DFT results

CaMgLa4S6 (P2/m, monoclinic) by DFT (PBEsol) → atomic volume 23 A^3/atom
gamma-Ge3N4 (Fd-3m), +3% uniaxial strain along [111] by r2SCAN+D3(BJ)-ATM → wavenumber of the lowest-lying optical phonon at the Brillouin zone centre (negative if imaginary) 146.2 cm⁻¹, one-third of the trace of the high-frequency dielectric tensor 6.473, directionally averaged long-wavelength refractive index 2.544, birefringence (n_e − n_o) 0.064; vs experiment: unstrained Ge3N4 (Fd-3m): refractive index = 2.4 (Brillouin scattering combined with laser ultrasonics)
Sc4Ir7Si6 (Im-3m) by DFT (r2SCAN) → ε″ (interband, 0.5 eV) 12, ε″ (interband, 0.75 eV) 6.8, ε″ (interband, 1 eV) 8.5, ε″ (interband, 1.25 eV) 13, ε″ (interband, 1.5 eV) 7.3, ε″ (interband, 2 eV) 13
SrCaMgSbAs (Cmc21, orthorhombic) by r2SCAN+rVV10 → unsigned quadrupole coupling constant (QCC) of Ca 1.56 MHz, Ca NQR frequency ν_NQR (highest line) 0.323 MHz, Mg-site V_zz 0.89 ×10²¹ V/m², asymmetry parameter η of the Mg EFG tensor 0.33, unsigned quadrupole coupling constant (QCC) of Mg 4.29 MHz, Mg NQR frequency ν_NQR (highest line) 1.26 MHz